Simulation summary

Task: estimate the DFT (PBEsol) result for NaCl.
Answer: orientation-averaged linear thermal expansion coefficient αL(300 K) 36.95 ×10⁻⁶ K⁻¹, Grüneisen parameter at room temperature 1.629, Cp(300 K) 50.36 J/(mol K) and S_298.15 71.42 J/(mol K)
As measured, it has a linear thermal expansion coefficient of 40 10⁻⁶/K (halite, 273 to 373 K), a Grüneisen parameter of 1.56 (295 K, quoted experimental value), a heat capacity of 49.71 J/(mol K) (298 K) and a standard entropy of 72.1 J/(mol K) (halite, 298.15 K).